Computed values

Au₂Ag₃NiIn₂ [Amm2, #38], on the lattice of Au2Cu3NiIn2 by DFT-HSE06 => calculated band gap 0.00 eV
Ti₄Nb₃Rh [Pmmm, #47] by DFT-r2SCAN => field gradient Vzz (Rh) 7.89 ×10²¹ V/m², field gradient's asymmetry (Rh) 0.65
Ba₂NiCuAs₂ [P-6m2, #187] by DFT-r2SCAN => spin polarisation of current -2 %
cubic YPt₃(100) on top of L12 VRh₃(100) by r2SCAN+rVV10 => work of separation 5.22 J/m², shortest distance across 2.61 Å, contact potential 0.07 eV
vanadyl molybdate [P4/n, #85] by r2SCAN+U+rVV10 => calculated band gap 1.81 eV; vs experimental value: band gap 1.6 eV (photoacoustic spectroscopy)
IrPS [P2₁3, #198], Se-on-S substitution (Se_S), in the growth that favours it most by r2SCAN with HSE06 band edges => formation energy with Fermi level in mid gap 0.23 eV
Yb2MgReO6 [P21/c] by DFT-r2SCAN => sizes of spin moments (with spin-orbit coupling, Yb) 0.53 μB, sizes of spin moments (with spin-orbit coupling, Re) 1.06 μB, net spin moment (with spin-orbit coupling) 1.15 μB per formula unit
AuPd [P3m1, #156] by DFT-PBEsol => density of states within about 0.2 eV of the Fermi level 1.036 states/eV per atom, mean Fermi velocity 3.283 10⁵ m/s, Drude plasma energy (mean over directions) 5.239 eV, Drude plasma energy (in the basal plane) 5.571 eV, Drude plasma energy (along c) 4.502 eV, resistivity times mean free path, ρλ (mean over directions) 9.388 10⁻¹⁶ Ω m²
ScAsS₃(103) [Pnma, #62], S termination above As, S, 2 S, S, ScS and ScAs by r2SCAN+rVV10 => outer atoms move out from slab middle (S) 0.14 Å
HfZrTiIr [Imm2, #44] by DFT-r2SCAN => electrons per atom (filled shells, Hf 5d) 3.0, band centre from the Fermi level (filled shells, Hf 5d) -2.41 eV, electrons per atom (filled shells, Zr 4d) 3.2, band centre from the Fermi level (filled shells, Zr 4d) -1.90 eV, electrons per atom (filled shells, Ti 3d) 2.9, band centre from the Fermi level (filled shells, Ti 3d) -1.46 eV
Hf2SiAsTe2, sheet by DFT-r2SCAN (remark: doubtful) => work function 4.33 eV
nickel monoboride [Pnma, #62] by DFT-r2SCAN => unscreened plasma energy of free electrons 4.72 eV, least unscreened plasma energy over polarisations 4.27 eV, lowest plasmon 9.84 eV, sunlight absorbed by an opaque piece 44 %, daylight through a 10 nm film 27 %, width of hyperbolic range 0.00 eV
cadmium pyroborate [P-1, #2], wavelength: 248, thickness: 2000, diameter: 80, bias: 5, gap: HSE06, bands: semilocal by a photodiode's simulation (drift-diffusion, with HSE06's gap and AMSET on r2SCAN's bands) => photodiode bandwidth 0.41 GHz, quantum efficiency at 248 nm 90 %, bandwidth-efficiency product 0.37 GHz, saturation current density 96.3 A/cm²
Zr2AlC [R-3m] by DFT-r2SCAN => absorption of a small sphere in water (400 to 700 nm) 13 μm²/μm³, absorption of a small sphere in water (700 to 1350 nm) 5.5 μm²/μm³
MnOsSi₂ [P2₁, #4] by DFT-PBEsol => energy of formation -0.49 eV/atom
Fe₂WCSn [P4/mmm, #123], +2% biaxial strain in the (001) plane by r2SCAN+rVV10 => calculated band gap 0.00 eV